Computed values

Compound; Symmetry; Method; Result; expt.
PtSi; R-3m; r2SCAN; E_form -0.63 eV per atom; PtSi (Pnma): formation enthalpy = -120 kJ/mol (298.15 K)
rhombohedral Ag5Zn; R32, No. 155; r2SCAN; "elastic constant C11 145 GPa; elastic constant C12 97.4 GPa; elastic constant C13 71.9 GPa; elastic constant C33 167 GPa; elastic constant C44 20.8 GPa; elastic constant C14 -2.2 GPa"; -